Calculated properties

Formula & Symmetry & Functional & Mean atomic volume [Å^3/atom] & experimental value \\
\hline
Mg-La compound MgLa2 & P4/mmm & r²SCAN & 33.6 & - \\
nadorite (PbSbO2Cl) & - & r²SCAN & 19.0 & volume = 18.69 Å³/atom (diffraction) \\